Computed values

* La7Ni16 (I-42m): DFT-r2SCAN plasma frequency ω_p 1.68 eV, root-mean-square Fermi velocity 1.74 ×10⁵ m/s, bulk resistivity × electron mean free path 33.2 ×10⁻¹⁶ Ω m²
* WCoB3 (Cmcm): DFT-r2SCAN net spin moment 0.0 μB/atom
* Ca2AuP2 (C2/m): DFT-r2SCAN second-order elastic constant C11 103 GPa, second-order elastic constant C12 30.5 GPa, second-order elastic constant C13 55.7 GPa, second-order elastic constant C22 159 GPa, second-order elastic constant C23 45.9 GPa, second-order elastic constant C33 104 GPa
* lithium cerium tetraphosphate (LiCeP4O12) (C2/c): r²SCAN+U shifted to the HSE06 gap refractive index at 589 nm for light polarized along b 1.56, principal refractive index at 589 nm (axis close to the bc-plane normal) 1.56, RI at 589 nm (6° from the c axis) 1.59
* PuI2Br (Immm): r²SCAN+rVV10 cohesive energy E_c 3.57 eV/atom, D_calc 5.80 g/cc, formation enthalpy with spin-orbit coupling -1.510 eV/atom
* ScSeF (C2/m): r²SCAN+D3(BJ) atomic volume 18 Å^3/atom
* Ag3ReBr8 (C222): r²SCAN+rVV10 Ag 4d projected DOS at the Fermi level (states/eV per Ag atom) 0.47, Re 5d projected DOS at the Fermi level (states/eV per Re atom) 0.43, Br 4p projected DOS at the Fermi level (states/eV per Br atom) 0.37
* Tl(BF4)F (P-1): r²SCAN shifted to the HSE06 gap refractive index extrapolated to infinite wavelength 1.52, electronic dielectric constant 2.31, n(589 nm) 1.54, birefringence in the long-wavelength limit 0.098, birefringence (λ = 589 nm) 0.114, V_d 32
* ferroelectric LiNbO3 (R3c), holes: PBEsol on HSE06 bands + spin-orbit coupling (remark: The power factor isn't converged with the carriers' mesh of wavevectors; At their thermal speed the carriers would travel less than 0.5 nm between collisions, so transport in bands, which the calculation assumes, doesn't hold) highest phonon energy ħω_max 110 meV
* Ge4SO7 (R3): DFT-PBEsol electron band mass 0.38 m0
* Ti2NiPt (P4mm): DFT-PBEsol lowest optical phonon frequency at Γ (imaginary shown as negative) 117.5 1/cm
* YAu2Sb (I4/mmm): DFT-r2SCAN CIELAB lightness L* 82, a* (CIELAB colour) 1, color parameter b* 4, CIELAB chroma C* 4
* 4H-barium manganite (P63/mmc): r²SCAN+U Ba root mean square displacement (1D RMSD) at 0 K 0.035 Å, Mn root mean square displacement (1D RMSD) at 0 K 0.034 Å, O root mean square displacement (1D RMSD) at 0 K 0.055 Å
* SrSe(100) with a LuNbO4(110) overlayer: r²SCAN+rVV10 with HSE06 band edges valence band offset (film relative to the substrate) -2.13 eV, conduction band offset (film relative to the substrate) 0.13 eV
* BaCu2Si2O7 (Pnma): DFT-r2SCAN hydrostatic pressure coefficient of the energy gap 5.5 meV/GPa, theoretical band gap volume deformation potential -0.50 eV, theoretical volume deformation potential of the minimum direct band gap -0.39 eV, normalized volume derivative of the magnetic moment, (V/M)(dM/dV) 0.09, bulk modulus under hydrostatic loading 90.0 GPa
* CePtIn4 (Cmcm): DFT-r2SCAN closest Pt–In contact distance 2.66 Å, shortest In–In distance 2.99 Å, closest Ce–In contact distance 3.19 Å
* Ag4TeSe5 (I4/m), (110) surface, ending in AgSe over Se: DFT-r2SCAN electron work function 5.0 eV
* SrPd3Ge (Imma): DFT-r2SCAN Sr 4d projected DOS at the Fermi level (states/eV per Sr atom) 0.19, Pd 4d projected DOS at the Fermi level (states/eV per Pd atom) 0.23, Ge 4s projected DOS at the Fermi level (states/eV per Ge atom) 0.033, Ge 4p projected DOS at the Fermi level (states/eV per Ge atom) 0.66
* shannonite (dilead oxycarbonate), holes: r²SCAN + spin-orbit coupling S at carrier concentration 1e+18 cm⁻³ and T = 300 K 646 uV/K, S at carrier concentration 1e+19 cm⁻³ and T = 300 K 448 uV/K, S at carrier concentration 1e+20 cm⁻³ and T = 300 K 254 uV/K, S at carrier concentration 1e+21 cm⁻³ and T = 300 K 88 uV/K
* Zr3GeO7 (C2/c): DFT-r2SCAN D_calc 5.34 g/cc, E_hull (compound itself excluded from the hull) 31 meV/atom, cohesive energy E_c 7.00 eV/atom
* InRh5S8 (F-43m): PBEsol+U effective e_33 along the optimum direction 0.15 C/m², max. longitudinal piezo coefficient d 1.9 pC/N, maximum shear piezoelectric coefficient d 3.4 pC/N, abs(d_h) 0.0 pC/N, maximum longitudinal piezoelectric voltage coefficient g_33* 12.8 mV m/N, largest electromechanical coupling k_t² 0.1 %
* gold(I) sulfide (Au2S) (Cmcm): DFT-r2SCAN compression modulus 65 GPa; vs experimental value: Au2S (cubic cuprite-type, Pn-3m): bulk modulus = 16.4 GPa (powder, 300 K, diamond-anvil cell synchrotron XRD)
* CsCr3Se3 (P63/m): DFT-r2SCAN Curie-Weiss temperature θ_CW -1440 K, spin-wave bandwidth 224 meV, lowest magnon velocity 8.0 km s⁻¹
* Mg2AgGaTe4 (I-42m), +4.5% [001] uniaxial strain: PET-OMAD-S (machine-learned potential) lowest optical phonon frequency at Γ (imaginary shown as negative) 44.66 1/cm
* chalcopyrite Ga0.5Al0.5As(110) surface, GaAlAs2-terminated, with GaAlAs2 beneath, from the bulk band edges: DFT-HSE06 E_vac − E_VBM 5.5 eV
* LaCrTeO6 (P-31c): r²SCAN+U distance to the convex hull 0.0 meV/atom, D_calc 5.70 g/cc, formation enthalpy with spin-orbit coupling -2.398 eV/atom
* CaTi2Ir3 (P4/mmm): DFT-r2SCAN atomic volume 17 Å^3/atom
* Rb4Ge3B6O17 (Cc): DFT-r2SCAN distance to the convex hull 0.0 meV/atom, cohesive energy E_c 5.67 eV/atom, D_calc 3.66 g/cc
* Ba2SrSb2 (P-3m1): DFT-r2SCAN E_form -1.2 eV/atom
* 12R-Ba4CeMn3O12: r²SCAN+U m* of holes parallel to the (001) plane 2.2 m0, effective mass of holes in the c direction 4.0 m0
* dilithium naphthalenedicarboxylate (C12H6Li2O4) (P21/c), fluorine-on-oxygen substitution (FO), at (0.1, 0.67, 0.57) on a 4e lattice site: r²SCAN+rVV10 with HSE06 band edges (remark: further charges may be stable) unpaired electron count at charge +1 0.00, unpaired electron count at charge 0 1
* KN3(001) with a NaBr(100) overlayer: r²SCAN+rVV10 with HSE06 band edges valence band offset (film relative to the substrate) -0.0216 eV, conduction band offset (film relative to the substrate) -0.204 eV